Computed values

| formula | symmetry | system | method | remark | highest Γ-point phonon frequency [1/cm] | experiment |
|---|---|---|---|---|---|---|
| ordered Cs₀.₅Rb₀.₅AgSe | P4mm, tetragonal | fixed CsRbNa₂Se₂ cell | PBEsol | without LO-TO splitting | 114 | - |
| Al₂B₃N₅ | I4̄m2, tetragonal | at 4 GPa | r2SCAN | without LO-TO splitting | 1157 | - |
| CaFeOS | P6₃mc, hexagonal | - | r2SCAN | without LO-TO splitting | 669 | - |
| Re₂FeSn₃ | Cmmm, orthorhombic | - | r2SCAN | doubtful; without LO-TO splitting | 253 | - |
| LaPbSbO₆ | P312, trigonal | at 5 GPa | PBEsol | without LO-TO splitting | 669 | - |
| SnPbGe₂Si₈ | P1, triclinic | - | r2SCAN | without LO-TO splitting | 502 | - |
| wurtzite indium antimonide | - | +4.5% shear deformation between [0001] and [11̄00] | r2SCAN | doubtful: differences from other cells or methods may come from unequal k-meshes, smearings or other settings; without LO-TO splitting | 176 | unstrained InSb (F-43m): highest zone-centre phonon = 179.5 cm⁻¹ (300 K, THz-TDS and far-FTIR reflectivity) |
| ScNi4In | Cmmm | - | HSE06 | without LO-TO splitting | 345 | - |
| Rb₂AuCuSe₂ | C2/m, monoclinic | fixed Rb₂AuCuTe₂ cell | r2SCAN | without LO-TO splitting | 297 | - |
| SrNiSi | P4/nmm | +1% biaxial strain in the (001) plane, other dimensions held | r2SCAN | without LO-TO splitting | 351 | - |
| TiTaCo₄Pt₂ | Pmm2, orthorhombic | - | PET-OMat-S (machine-learned potential) | without LO-TO splitting | 254 | - |
| NiInSn | Ima2, orthorhombic | fixed AgInSn cell | PET-OMat-S (machine-learned potential) | without LO-TO splitting | 106 | - |
| α-manganese sulfate | - | -2.4% (001) biaxial strain | PBEsol | without LO-TO splitting | 1210 | - |
| ordered Ga₀.₅Al₀.₅O | R3̄m, rhombohedral | ε_[11̄00] = -2.4%, uniaxial | PBEsol | without LO-TO splitting | 706 | - |
| CaCo₂Si₂ | I4/mmm, tetragonal | - | r2SCAN | without LO-TO splitting | 402 | - |
| ordered HgGe₀.₅Si₀.₅As₂ | I4̄, tetragonal | ε_[001] = -2%, uniaxial | PBEsol | without LO-TO splitting | 366 | - |